Calculated properties

According to r2SCAN, a neutral Sb monovacancy in Al₂Ga₂P₃Sb (space group P3m1, no. 156) (32-atom supercell) (remark: doubtful: the moment doesn't fit the electron count, so bands are partly filled on this k-mesh) has a calculated gap between the highest occupied and lowest unoccupied levels of 0.000 eV.
According to r2SCAN+rVV10, AmCsTe₂ (space group R-3m, no. 166) has an absorptive part of the interband relative permittivity at 3 eV of 3.6 and an absorptive part of the interband relative permittivity at 5 eV of 5.6.
According to r2SCAN, ZnCaCl₄ (space group I4₁/a, no. 88) has an electron DOS effective mass of 0.61 m₀, an effective density of states in the conduction band at 300 K of 1.2e+19 cm^-3, an energy offset of the second conduction band from the first of 1.03 eV, a hole eff. mass of 4.0 m₀, a hole density-of-states effective mass of 7.6 m₀ and an effective DOS N_v (T = 300 K) of 5.3e+20 cm^-3.
According to r2SCAN, ZrZn₂F₈ (space group C2/m, no. 12) has a valence-band hole effective mass at an angle of 4° to the reciprocal axis c* of 1.7 m₀ and a hole effective mass at 4° from the a axis of 5.1 m₀.
At the r2SCAN+rVV10 level, Bi₂S₃ (space group R-3c, no. 167) shows a NN Bi–S separation of 2.81 Å.
At the r2SCAN+U level, RuTiFeO₆ (space group P-31c, no. 163) shows a saturation magnetisation μ_0M_s of 0.25 T.
According to r2SCAN, quaternary Heusler CoFeVSi has a R(450 nm) of 63 %, a R(550 nm) of 63 %, a R(633 nm) of 58 % and a R(650 nm) of 57 %.
At the rMS-RPBEl level, AgPd2Zn (space group Fm-3m) (remark: doubtful) shows an average Fermi velocity of 9.261 10⁵ m/s.
At the r2SCAN level, CaLaNi2In4 (space group Amm2) shows a R(450 nm) of 52 %, a R(550 nm) of 55 %, a R(633 nm) of 52 % and a R(650 nm) of 52 %.
According to r2SCAN, Al₅FeZr (space group P4/mmm, no. 123) has a d(log moment)/d(log volume) of 3.99 and a bulk modulus (K) of 109 GPa.
At the dielectric-dependent PBE0 level, amorphous Al₀.₆Si₀.₄O₀.₆₈N₀.₆₈ in contact with Si (remark: a learned potential made the glass; this method failed its lab check) shows a calculated insulator bandgap E_g of 5.518 eV.
At the r2SCAN level, PtPdCoV (space group I-4m2, no. 119) shows a saturation magnetisation μ_0M_s of 0.058 T and a spin polarization at the Fermi level of -45 %.
According to r2SCAN+U and HSE06, VTiO₄ (space group Cm, no. 8) has a highest polar LO phonon frequency of 934 1/cm.
At the r2SCAN level, GaNiMn₂ martensite (space group I-4m2, no. 119) shows a wavelength of the reflectance dip of 550 nm and a R_min at the reflectivity dip of 50 %.
At the r2SCAN level, ZnAu₇Ag₄ (space group P-1, no. 2) shows an Ag 4d orbital occupancy per atom of 9.9, a mean energy of the filled silver 4d states measured from the Fermi level of -4.53 eV, an Au 5d orbital occupancy per atom of 9.8, a mean energy of the filled gold 5d states measured from the Fermi level of -4.34 eV, a Zn 3d orbital occupancy per atom of 10 and a mean energy of the filled zinc 3d states measured from the Fermi level of -7.64 eV.
According to r2SCAN, GaPtNiSc (space group P-6m2, no. 187) has a size of the Ga NMR quadrupolar coupling C_Q of 40.3 MHz and a highest ν_NQR(Ga) of 20.2 MHz.
According to r2SCAN, Ir₄NiLa₂Sb₃ (space group P-4m2, no. 115) has a density of states at the Fermi level with spin-orbit coupling of 0.39 per eV per atom.
According to r2SCAN+U, GaFeTeO₆ (space group P-31c, no. 163) has a vibrational contribution to the free energy at 50 K of 74 meV per atom, a vibrational contribution to the free energy at 100 K of 73 meV per atom, a vibrational contribution to the free energy at 200 K of 67 meV per atom, a vibrational contribution to the free energy at 298 K of 54 meV per atom, a vibrational contribution to the free energy at 600 K of -21 meV per atom and a vibrational contribution to the free energy at 1000 K of -175 meV per atom.
Experimentally, unstrained TiBaO3 (P4mm) has a thermal conductivity of 5 W/(m K) (single crystal, in the basal plane, 300 K, steady state). According to PBEsol, rhombohedral TiBaO₃ (space group R3m, no. 160) (uniaxial strain ε = +1% along [11-20]) has a lowest Γ-point phonon frequency excluding acoustic modes (imaginary reported as negative) of 81.47 1/cm and a lattice contribution to the thermal conductivity normal to the c axis at 300 K of 5.367 W/m·K.
According to r2SCAN+rVV10, CrS₂ (space group R3m, no. 160) has an electron DOS effective mass of 11 m₀, an effective density of states in the conduction band at 300 K of 8.7e+20 cm^-3, an E(next same-spin CB) − E(lowest CB) of 0.05 eV, a hole eff. mass of 4.3 m₀, a hole density-of-states effective mass of 7.1 m₀ and an effective DOS N_v (T = 300 K) of 4.7e+20 cm^-3.
According to HSE06, MoCrSr₄O₈ (space group C2/m, no. 12) has a calculated VBM–CBM gap of 1.76 eV.
At the r2SCAN+rVV10 level, Bi₄Y₅P (space group I4/m, no. 87) shows a mean Y Bader volume of 17.0 Å3, a mean Bi Bader volume of 43.4 Å3 and a mean P Bader volume of 35.4 Å3.
At the r2SCAN level, TlHg₂Li₃ (space group P4/mmm, no. 123) shows an unscreened Drude plasma frequency ħω_p of 7.86 eV, a minimum unscreened plasma energy over polarizations of 7.03 eV, a first (lowest) plasmon energy of 9.79 eV, a quasi-static Q_LSPR (−ε_1/ε_2) at 633 nm of 1.7, an opaque-surface solar absorptance α_sol of 16 % and a visible transmittance T_vis at a film thickness of 10 nm of 28 %.
According to HSE06, Pb₂Be₂KRb₃ (space group Pm, no. 6) has a calculated VBM–CBM gap of 0.60 eV.